Computed values

Crystal & Space group & System & measured & Method & Remark & Result \\
\hline
Be center in 10-nm-thick Ga18In18N36 & - & - & - & VASP (HSE06 on PBE+U geometries) & - & transition level referenced to the VBM 0.7542 eV; log10(τ_SRH) -9.52 s; log10 of the IQE at an injection current density of 10 A/cm² -2.52 % \\
Fe3Al2Ge3 & P-1, no. 2 & - & - & DFT-LDA & - & E_f -0.3 eV per atom \\
Si–Si(CH2) dimer bearing HS– (left) and –CH3 (right) groups and subjected to +2% strain & - & - & - & GGA-PBE & - & destabilisation due to strain and steric congestion 1.17 eV per dimer; ionization energy 4.25 eV \\
Cs2NaAs7 & R3m, no. 160 & - & - & r2SCAN+rVV10 & - & mass per unit volume 4.12 g/cc; energy above the convex hull of competing phases 60 meV atom⁻¹; crystal binding energy relative to isolated atoms 2.81 eV per atom \\
ordered Ge0.5Si0.5C & P-4m2, no. 115 & +0.5% [001] uniaxial strain & - & revPBE+D3(BJ) & - & calculated VBM–CBM gap 1.6 eV \\
AgMgScBr6 & P312 & - & - & r²SCAN & - & average electron effective mass 4.56 m₀ \\
NiF4 & I41md & temperature: 300 & - & Boltzmann equation in PET-MAD (on a structure that the potential relaxed and DFT didn't) & - & phonon MFP at 50% of cumulative κL at room temperature from the Boltzmann transport equation with an MLIP 33.5 nm \\
bismuth-I & - & - & a = 4.55, c = 11.862 Å (α, rhombohedral, hexagonal axes), density = 9.75 g/cm³ (trigonal, 298 K) & GGA-PBEsol & - & lattice parameter a 4.528 angstrom; c lattice constant 11.63 angstrom; mass per unit volume 10.08 g/cc; mean nearest-neighbor separation 3.080 angstrom; shortest Bi–neighbor distance in the first coordination shell 3.080 angstrom; maximum first-shell Bi–neighbour separation r_max 3.449 angstrom \\
Li2Si & R-3m, no. 166 & neutral Li vacancy (13-fold site), 24-atom simulation cell & - & r²SCAN & - & average outward breathing displacement of the defect's nearest neighbours -0.041 angstrom; maximum atomic displacement in the host lattice 0.189 angstrom \\
Mo2S2SeTe & P3m1 & - & - & PBE0@PBE & - & calculated VBM–CBM gap 1.5 eV \\
titanium tin carbide MAX phase & - & - & density = 6.36 g/cm³ & r²SCAN & - & mass per unit volume 6.32 g/cc; energy above the convex hull of competing phases -40 meV atom⁻¹; crystal binding energy relative to isolated atoms 5.86 eV per atom; electronic DOS g(EF) 0.43 per eV per atom \\
VReO6 & I4 & - & - & r²SCAN & without LO-TO splitting & ω_max(Γ) 1045 1/cm \\
SiO2 (silica) & P21/c, no. 14 & - & SiO2 (P3221): volume = 12.55 Å³/atom (diffraction) & r2SCAN+rVV10 & - & mean atomic volume 13 Å³ per atom \\
CaMnO2 & Pmmn & - & - & r2SCAN+U & - & maximum local magnetic moment 4.25 μB; volume magnetization μ0M 0.00 T; ferromagnetic stabilization energy relative to the lowest competing magnetic order -22 meV per magnetic atom \\
K2LiVO4 & C2221 & - & - & HSE & - & calculated VBM–CBM gap 5.5 eV \\
RbO3F & R3m & - & - & WC & without LO-TO splitting & ω_max(Γ) 950 1/cm \\
B2 PdBe & Pm-3m, no. 221 & - & - & PBEsol with the coupling to phonons & - & Sommerfeld coefficient 4.14 mJ/(mol K²) \\
BaAl2Te4 & P4/nbm, no. 125 & - & - & r2SCANh & - & calculated VBM–CBM gap 2.5 eV \\
LiInTe2 (lithium indium telluride) & P-4m2, no. 115 & - & - & r2SCAN+rVV10 & - & mean atomic volume 32 Å³ per atom \\
BaAc2PdO5 & P4/mbm & - & - & r²SCAN & - & mean atomic volume 17 Å³ per atom \\
RuRhAl2 & P4/mmm, no. 123 & 1/1 SL & - & r²SCAN & - & phonon-limited basal-plane resistivity at room temperature 5.870 μΩ cm; phonon-limited electrical resistivity ρc at room temperature 4.558 μΩ cm; EPC constant λ 0.198; electron mean free path at room temperature 23.29 nm \\
Cs2PbCl6 & Fm-3m & - & - & r2SCAN+rVV10 & - & mass per unit volume 4.09 g/cc; energy above the convex hull of competing phases -67 meV atom⁻¹; crystal binding energy relative to isolated atoms 3.08 eV per atom \\
Ag2CO3 & Pm & - & Ag2CO3 (P21/m): density = 6070 kg/m³ & r²SCAN & - & mass per unit volume 5.87 g/cc; energy above the convex hull of competing phases 51 meV atom⁻¹ \\
2H-ScCuO2 & - & - & - & PET-OMAD-S (machine-learned potential) & without LO-TO splitting & ω_max(Γ) 738 1/cm \\